Laboratory data

## CrTe2 (1T, P-3m1, Z = 1, quoted from earlier experiment)
Experimental results
cell volume V: 75.88 Å³, or 25.29 Å³ per atom

## Ca2AlFePO3 (P4/nmm, Z = 2, polycrystal, powder X-ray diffraction)
Experimental results
cell volume V: 203.6 Å³, or 12.72 Å³ per atom

## Mn2Hg5 (P4/mbm, Z = 2)
Experimental results
cell volume V: 285.5 Å³, or 20.39 Å³ per atom

## (NH4)2SiF6 (cryptohalite, Fm-3m, Z = 4)
Experimental results
cell volume V: 583 Å³, or 8.57 Å³ per atom

## CoSb3 (skutterudite, Im-3, Z = 8, ceramic, powder X-ray diffraction)
Experimental results
cell volume V: 737.7 Å³, or 23.05 Å³ per atom

## Tm6FeSb2 (P-62m, Z = 1, diffraction)
Experimental results
cell volume V: 227.9 Å³, or 25.32 Å³ per atom

## CrNbN (Z-phase, P4/nmm, Z = 2)
Experimental results
cell volume V: 68.17 Å³, or 11.36 Å³ per atom

## Na4OBr2 (anti-K2NiF4 type, I4/mmm, Z = 2)
Experimental results
cell volume V: 304.7 Å³, or 21.77 Å³ per atom